crystal & symmetry & system & measured & method & remark & result \\
\hline
Cs3Cu2MnCl8 & P21/m & - & - & r²SCAN+U+rVV10 & - & Bader volume averaged over Cs sites 36.9 Å³; Bader volume averaged over Cu sites 14.2 Å³; Bader volume averaged over Mn sites 11.1 Å³; Bader volume averaged over Cl sites 30.9 Å³ \\
ScCsP2Se3S4 & C2, no. 5 & - & - & r²SCAN+rVV10 & - & occupation n_5p per Cs atom 6.0; VBM-referenced center of mass of the occupied Cs 5p partial DOS -7.39 eV; occupation n_3d per Sc atom 1.6; occupation n_3p per P atom 2.9; occupation n_4p per Se atom 4.5; VBM-referenced center of mass of the occupied Se 4p partial DOS -1.87 eV \\
usovite (Al2MgCaBa2F14) & - & electrons as charge carriers & - & HSE06+SOC & - & Seebeck coefficient at 900 K and a carrier concentration of 1e+18 cm⁻³ -549 μV/K; Seebeck coefficient at 900 K and a carrier concentration of 1e+19 cm⁻³ -352 μV/K; Seebeck coefficient at 900 K and a carrier concentration of 1e+20 cm⁻³ -167 μV/K \\
barium platinate (BaPtO3) & P6_3cm, no. 185 & - & - & r²SCAN & - & effective mass of electrons 2.30 m_e \\
C5H5ClCuN3O2 & P2_1/c, no. 14 & - & - & r²SCAN+rVV10 & - & elastic stiffness constant C44 14.4 GPa; elastic stiffness constant C55 7.9 GPa; elastic stiffness constant C66 3.1 GPa; elastic stiffness constant C15 -1.4 GPa; elastic stiffness constant C25 -1.4 GPa; elastic stiffness constant C35 -10.5 GPa \\
Cd3AcP3 & P6_3/mmc, no. 194 & - & - & HSE06 & - & theoretical VBM–CBM gap 1.17 eV \\
Os3NaCs2O12 & R-3m, no. 166 & - & - & r²SCAN & - & electronic density of states N(EF) with SO coupling 0.14 per eV per atom \\
ZnAu2Ni & P4mm, no. 99 & - & - & r²SCAN & - & nearest-neighbour Ni–Zn distance 2.46 angstrom; nearest-neighbour Ni–Au distance 2.66 angstrom; nearest-neighbour Au–Zn distance 2.72 angstrom \\
SnAuNi2 & Fm-3m, no. 225 & - & - & GAM & - & formation enthalpy -0.25 eV/atom \\
PtIn6Ge2O9 & Fm-3m & - & - & r²SCAN+rVV10 & - & crystal density 7.64 g/cm3; ΔE vs. competing phases -25 meV/atom; E_coh per atom 4.77 eV/atom \\
Cu2BaGe & Pmmn, no. 59 & - & - & r²SCAN & - & C_abs/V of a small sphere in water (400–700 nm) 20 μm²/μm³; C_abs/V of a small sphere in water (700–1350 nm) 5.1 μm²/μm³ \\
Y2Au4ZnAl3 & P-4m2 & - & - & r²SCAN & - & color coordinate L* 78; CIELAB red-green coordinate a* 8; CIE 1976 b* coordinate 14; C* 16 \\
GaZnCuIr & I-4m2, no. 119 & +2.4% (001) biaxial strain & - & TASK & - & average DOS within approximately ±0.2 eV of the Fermi level 0.309 states/eV per atom; Fermi velocity averaged over the Fermi surface 8.034 10⁵ m/s \\
titanium ditelluride (TiTe2) & P6_3/mmc, no. 194 & - & TiTe2 (hexagonal, P-3m1): density = 6.34 g/cm³ & r²SCAN+rVV10 & - & crystal density 6.136 g/cm3; average nearest-neighbor distance 2.787 angstrom; a-axis lattice constant 3.763 angstrom; mean Ti-site bond distance (CN = 6) 2.787 angstrom \\
AlReSi & P4/nmm, no. 129 & - & - & r²SCAN+SOC & - & r2SCAN band gap with spin-orbit coupling 0.49 eV \\
Ti3Co2P6TeO24 & R3, no. 146 & - & - & r²SCAN+U & - & nearest-neighbour P–O distance 1.51 angstrom; nearest-neighbour Ti–O distance 1.90 angstrom; nearest-neighbour Co–O distance 2.08 angstrom; nearest-neighbour Te–O distance 2.11 angstrom \\
MnHgCl6 & R-3m, no. 166 & - & - & r²SCAN+U+rVV10 & - & formation enthalpy -0.77 eV/atom \\
37Ta2O5–51.9TiO2–11.1Bi2O3 glass (mol%) & - & - & - & r²SCAN+rVV10 & a learned potential made the glass & Cahill-Pohl lower limit to the thermal conductivity at room temperature 0.81 W m-1 K-1; κ_min (Cahill-Pohl, high-T limit) 0.88 W m-1 K-1; longitudinal speed of sound 4.35 km/s; transverse sound velocity vt 2.30 km/s \\
RaN & C2/m, no. 12 & - & - & r²SCAN+rVV10 shifted to the HSE06 gap & - & zero-frequency electronic refractive index 2.96; high-frequency dielectric constant 8.75; RI at 589 nm 3.04; birefringence Δn at long wavelengths 0.324; optical anisotropy Δn (589 nm) 0.723; direct absorption edge (α = 1 μm⁻¹) 1.15 eV \\
Sn4PtPd2 & R-3m, no. 166 & - & - & r²SCAN & - & interband imaginary permittivity ε″ at 0.5 eV 34; interband imaginary permittivity ε″ at 0.75 eV 28; interband imaginary permittivity ε″ at 1 eV 37; interband imaginary permittivity ε″ at 1.25 eV 28; interband imaginary permittivity ε″ at 1.5 eV 20; interband imaginary permittivity ε″ at 2 eV 20 \\
AlGa3P2As2 & Pmm2, no. 25 & - & - & r²SCAN+D3(BJ) & - & lowest zone-centre optic mode frequency (negative when imaginary) 74.05 1/cm; average electronic part of the relative permittivity 9.521; long-wavelength index of refraction (isotropic average) 3.086 \\
B1 magnesium oxide & - & Na–vacancy complex (Na(Mg)–Vac(Mg)) & - & HSE06 & - & (−2/−3) level relative to the valence band maximum 1.76 eV; (−2/−3) level's depth below the conduction band minimum 4.78 eV \\
Ga9Au2Y3 & Immm, no. 71 & - & - & r²SCAN & - & real dielectric function ε1(633 nm) 3.0; dielectric loss factor ε″ at 633 nm wavelength 31 \\
AlGa3O6 & P-1, no. 2 & - & - & r²SCAN & - & temperature coefficient of the band gap at room temperature -0.78 meV/K; zero-point renormalization of the band gap -587 meV; Eg(300 K) − Eg(static lattice) -703 meV; temperature-induced bandgap shift from 0 K to 300 K -116 meV; orientationally averaged clamped-ion permittivity 3.60 \\
CoHfGe2 & P4/nmm, no. 129 & - & - & r²SCAN & - & volume dependence of the magnetic moment, ∂ln m/∂ln V 3.45; hydrostatic bulk modulus 129 GPa \\
Ag2NiPdO4 & P2/m & - & - & r²SCAN+U & - & RMS atomic displacement (Ag, a axis, 298 K) 0.107 angstrom; rms displacement u_rms of Ag along [010] at T = 298 K 0.104 angstrom; u_rms of Ag along c at 298 K 0.092 angstrom; RMS atomic displacement (Ni, a axis, 298 K) 0.067 angstrom; rms displacement u_rms of Ni along [010] at T = 298 K 0.069 angstrom; u_rms of Ni along c at 298 K 0.094 angstrom \\
Zn3MgTe4 & P-4m2, no. 115 & - & Zn3MgTe4 (alloy, F-43m): band gap = 2.4 eV (UV-vis-NIR transmittance) & r²SCANh & - & theoretical VBM–CBM gap 2.60 eV \\
NiCuGe3O8 & Cm, no. 8 & - & - & r²SCAN & - & magnetic moment per atom 0.23 μB per atom \\
Pt5Mg3 & Pbam, no. 55 & - & - & r²SCAN & - & ρλ figure of merit along the worst transport axis 16.7 ×10⁻¹⁶ Ω m² \\
Cr3Sr2As2O2 & I-4m2, no. 119 & under 8 GPa & Cr3Sr2As2O2 (I4/mmm) at ambient pressure: ordered moment = 2.68 μB (for Cr, neutron powder diffraction) & PBEsol & - & average DOS within approximately ±0.2 eV of the Fermi level 0.363 states/eV per atom; spin polarization ratio near the Fermi energy 28.11 %; maximum local spin moment 2.526 μ_B \\
AgPt2Sr4 & R-3m, no. 166 & - & - & r²SCAN & - & occupation n_5d per Pt atom 9.6; centroid of the occupied Pt 5d PDOS (EF = 0) -2.85 eV; occupation n_4d per Ag atom 9.9; centroid of the occupied Ag 4d PDOS (EF = 0) -5.30 eV \\
BiCeSrBaO6 & P-1, no. 2 & - & - & r²SCAN+rVV10 & - & magnetic moment per atom 0.00 μB per atom \\